First-principles data

DFT (r2SCAN) gives monoclinic FeLi2S5Y2 (space group #12) a D_calc of 3.52 g/cm3, a formation energy with respect to competing phases of 58 meV per atom and a cohesion energy of 4.83 eV atom⁻¹.
DFT (r2SCAN) predicts that La2IrCu3Sn4 (space group P-4m2) has a density of states at the Fermi level of 0.47 per eV per atom.
r2SCAN+rVV10 predicts that tetragonal AgCu2SbTe4 (space group #121) has a T_vis (daylight, 10 nm thick film) of 33 %, a negative of the ratio of the real to the imaginary part of the permittivity at 633 nm of 0.00, a reflectance R at λ = 633 nm of 41 %, a polarization-dependent reflectance difference (633 nm) of 9 points and a red-green coordinate a* minus yellow-blue coordinate b* of -8.7.
DFT (r2SCAN) gives monoclinic ordered NbGa0.5Al0.5 (space group #11) a nearest-neighbour bond length d(Ga–Al) of 2.45 angstrom, a nearest-neighbour bond length d(Nb–Ga) of 2.65 angstrom and a nearest-neighbour bond length d(Nb–Al) of 2.66 angstrom.
r2SCAN+rVV10 gives the (11-23) facet of rhombohedral Al3CuNb2 (space group #166) a work function of 4.37 eV.
HSE06 + SOC predicts that holes in Li2O2 (space group P-62m) has a maximum S²σ/τ at room temperature of 14 ×10¹⁰ W/(m K² s), a maximum S²σ/τ at 600 K of 39 ×10¹⁰ W/(m K² s) and a maximum S²σ/τ at 900 K of 62 ×10¹⁰ W/(m K² s).
DFT (r2SCAN) gives the (011) facet of orthorhombic C3Ta2Zr (space group #71) (top layer Zr, then C) a work function of 2.97 eV.
DFT (r2SCAN) gives monoclinic LiYW2O8 (lithium yttrium double tungstate) (space group #13) a stiffness coefficient c46 of 15.7 GPa.
MACE-MPA-0 (machine-learned potential) predicts that the (010) facet of orthorhombic BPd2 (space group #58) (d_slab = 10.2 Å) has a surface energy γ of 1.59 J m⁻².
AM05 predicts that B2 TiRu (space group Pm-3m) (+1.5% uniaxial strain along [111]) has a cell volume per atom of 14.2 Å³ per atom. When unstrained TiRu (Pm-3m) is measured, the volume is 14.47 Å³/atom (diffraction).
DFT (r2SCAN) gives the (001) facet of orthorhombic IrSnY (space group #62) (top layer Y, then Ir) a vertical relaxation of surface yttrium (negative towards the centre of the slab) of -0.24 angstrom.
DFT (r2SCAN) gives cubic Co2PtTe4 (space group #227) a perceptual lightness L* of 76, a colour parameter a* of -2, a b* coordinate in CIELAB colour space of 3 and a CIELAB chroma C* of 4.
DFT (PBEsol) gives trigonal Co2FePd (space group #156) a lowest q = 0 optical phonon frequency ν_opt (minus sign if imaginary) of 49.96 1/cm.
DFT (r2SCAN) predicts that monoclinic ordered Sr1.5Ca0.5NCl (space group #8) has an electron DOS effective mass of 1.2 m0, a conduction band effective density of states Nc at room temperature of 3.3e+19 cm⁻³, an E_CB2 − E_CB1 of 0.49 eV, a mh* of 14 m0, a density of states effective mass of holes of 16 m0 and an effective density of states in the valence band at room temperature of 1.7e+21 cm⁻³.
DFT (r2SCAN) gives orthorhombic AuInNb4 (space group #65) a perceptual lightness L* of 78, a colour parameter a* of 2, a b* coordinate in CIELAB colour space of 2 and a CIELAB chroma C* of 3.
r2SCAN+rVV10 gives monoclinic HfTe3 (hafnium tritelluride) (space group #11) (at a temperature of 600 K) a frequency below which phonons contribute 50% of κL of 40 1/cm and a frequency below which phonons contribute 90% of κL of 92 1/cm.
DFT (r2SCAN) predicts that trigonal ordered CuIn0.5Ga0.5O2 (space group #164) (at a temperature of 600 K) has a κL,a of 4.6 W m-1 K-1, a b-axis lattice thermal conductivity of 4.6 W m-1 K-1 and a c-axis lattice thermal conductivity of 9.4 W m-1 K-1.
DFT (PBEsol) gives rhombohedral HfO3Sn (space group #160) (-1.5% equibiaxial strain in (0001)) a calculated minimum direct band gap of 2.627 eV.
DFT (PBEsol) predicts that cubic CuHfIrSc (space group #216) (remark: without LO-TO splitting) has a highest optical phonon frequency at Γ of 239 1/cm.
DFT (r2SCAN) predicts that monoclinic CrMgN8Sc3Zr3 (space group #10) has a bulk modulus B0 of 223 GPa.
DFT (r2SCAN) gives hexagonal FeGeHf (space group #189) a F_vib including zero-point energy at 50 K of 32 meV per atom, a F_vib including zero-point energy at 100 K of 29 meV per atom, a F_vib including zero-point energy at 200 K of 12 meV per atom, a F_vib including zero-point energy at 298 K of -16 meV per atom, a F_vib including zero-point energy at 600 K of -146 meV per atom and a F_vib including zero-point energy at 1000 K of -376 meV per atom.
r2SCAN+rVV10 predicts that triclinic C13H19N5O3 (space group #2) has an energy offset between the first and second valence bands of 0.00 eV.
r2SCAN+rVV10 with HSE06 band edges predicts that antisite Al on the Ga sublattice (AlGa) in tetragonal ordered Ga0.5Al0.5Sb (space group #122) (defect formation energy minimized over growth conditions) has a formation energy with the Fermi level at midgap of 0.01 eV.
DFT (r2SCAN) gives CaMg3H4N4 (space group P2) (remark: doubtful: the cell and its end members may not have kept one structure) a ΔH_mix relative to MgHN (Ama2) and CaHN (Ama2) of 58.51 meV per atom.
r2SCAN+rVV10 predicts that Pb2HgO2I2 (space group C2/m) (at 300 K) has a phononic part of the thermal conductivity of 1.4 W m-1 K-1, a κ_lat without phonon-isotope scattering of 1.4 W m-1 K-1, a lattice thermal conductivity κL for 100 nm grains of 1.1 W m-1 K-1, a lattice heat diffusivity of 0.91 mm²/s, a CV/V of 1.50 MJ/(m³ K) and a specific-heat-weighted anharmonic phonon linewidth in percent of frequency of 3.2.
hybrid DFT (HSE06) predicts that D023 InPd3 (-1% equibiaxial strain in (100)) has a lowest q = 0 optical phonon frequency ν_opt (minus sign if imaginary) of 100.7 1/cm.
r2SCAN+rVV10 gives t-ZrO2(101)/trigonal CaZn2As2(0001) a work of separation per unit area of 0.72 J m⁻², a smallest cross-interface atomic separation of 2.03 angstrom and an interface dipole (ID) of -0.45 eV.
DFT (r2SCAN) gives tetragonal Fe2Pt3Zn (space group #123) a density of states at the Fermi energy including spin-orbit interaction of 0.47 per eV per atom and a cohesive energy Ec including the spin-orbit interaction of 4.77 eV atom⁻¹.
r2SCAN+rVV10 predicts that trigonal AuBaSr (space group #156) has an average Bader volume of Ba of 42.7 Å³, an average Bader volume of Sr of 40.9 Å³ and an average Bader volume of Au of 51.2 Å³.
DFT (r2SCAN) predicts that tetragonal HfNi2Si2 (space group #139) has an ε2^inter(3 eV) of 14 and an ε2^inter(5 eV) of 8.8.
DFT (r2SCAN) gives IrCuAl2 (space group Cmme) (-0.8% uniaxial strain along [010]) a DOS near EF (about ±0.2 eV) of 0.077 states/eV per atom, an energy difference ΔE with respect to the unstrained lattice of 0.825 meV per atom and a uniaxial stress (tension positive) of -2.516 GPa.
DFT (r2SCAN) predicts that tetragonal AgGe4Ir3La2 (space group #115) has a ρλ along the worst axis of 63.1 ×10⁻¹⁶ Ω m².